Simulation summary

The dilute limit of Zn doping in tetragonal titanium trialuminide [I4/mmm] was studied in r²SCAN (remark: it replaces Al), where its enthalpy of solution at saturation equals 0.06 eV and its volume change equals -1.7 Å³ per solute atom.

Within r²SCAN, Sr2Mg5In5 [Pmmm] is found to have a ħω_p (intraband, unscreened) of 4.82 eV, an unscreened plasma energy (minimum over polarisation directions) of 4.51 eV, a lowest plasmon excitation energy of 10.51 eV, a −ε′/ε″ (633 nm) of 0.75, an opaque-surface solar absorptance α_sol of 28 % and a visible light transmission (VLT) through a 10 nm film of 24 %.

Within AMSET without the carriers' screening of phonons (r2SCAN's bands fitted to HSE06's, with spin-orbit coupling), Ag2HgSiTe4 [I-4] (temperature: 600, bands: hse06, carriers: electrons, doping: 19) is found to have an AMSET electron drift mobility at T = 600 K of 283 cm2/V·s, a μe (AMSET, 600 K, second-best axis) of 274 cm2/V·s, a polar optical phonon (POP) fraction of intrinsic electron scattering at 600 K of 95 %, an intrinsic electron–polar-phonon scattering rate at 600 K of 50.8 per ps, an electron drift mobility μ computed using AMSET at a carrier density of 10¹⁹ cm⁻³ and 600 K of 180 cm2/V·s and an electrical conductivity at an electron concentration of 10¹⁹ cm⁻³ and 600 K (AMSET) of 288 S/cm.

Within r²SCAN, Ba4Ir2O9 [P-3m1] is found to have an rms displacement of Ba along c at 298 K of 0.091 angstrom, a root mean square atomic displacement (Ba, ⊥ c, 298 K) of 0.089 angstrom, an rms displacement of Ir along c at 298 K of 0.067 angstrom, a root mean square atomic displacement (Ir, ⊥ c, 298 K) of 0.059 angstrom, an rms displacement of O along c at 298 K of 0.110 angstrom and a root mean square atomic displacement (O, ⊥ c, 298 K) of 0.106 angstrom.

Within HSE, orthorhombic V5Sn [Cmmm] is found to have a softest optical mode frequency at q = 0 (negative if unstable) of 122.1 cm^-1.

Sr_Zn in orthorhombic Sr2ZnPdO5 [Cmc2_1] was studied in HSE, where its (0/-1) level relative to the valence band maximum equals 1.83 eV and its (0/-1) level's depth below the conduction band minimum equals 0.08 eV.

orthorhombic InGa4AlSb6 [Pmm2] was studied in PET-MAD-S 1.6 (machine-learned potential) (remark: without LO-TO splitting), where its highest optical phonon frequency at Γ equals 323 cm^-1.

monoclinic TaPd4In [C2/m] was studied in r²SCAN, where its optical absorption per unit volume of a small spherical particle in water between 400 and 700 nm equals 13 μm²/μm³ and its optical absorption per unit volume of a small spherical particle in water between 700 and 1350 nm equals 5.5 μm²/μm³.

Within a Pourbaix diagram (r2SCAN, with tabulated energies of ions and oxides), tetragonal Sr4Nb3O10 [I4/mmm] (pH: 7) is found to have an aqueous decomposition free energy ΔG_pbx at 1.23 V and pH 7 of 0.54 eV atom⁻¹, an atomic fraction lost to dissolution or gas evolution at pH 7 and 1.23 V (excluding O and H) of 46 % and a PBR based on oxygen-containing solid products (pH 7, 1.23 V) of 0.7.

Within r²SCAN, a 2D sheet of arsenic tritelluride is found to have an E_vac − E_VBM of 5.01 eV.

Within r²SCAN, trigonal HfCu2P2 [P-3m1] is found to have an unscreened plasma energy ħω_pl of 2.6 eV, an rms Fermi velocity √⟨v_F²⟩ of 0.63 ×10⁶ m/s, a logarithmic average phonon frequency ω_log of 19 meV, an Allen–Dynes root-mean-square phonon frequency ω2 of 25 meV, an Eliashberg function moment 2∫ω α²F(ω) dω of 84 meV² and a λ-weighted median phonon energy of 15 meV.

Within AM05, monoclinic Sc4Te5Se [C2] (remark: doubtful) is found to have an average electron effective mass of 1.16 mₑ.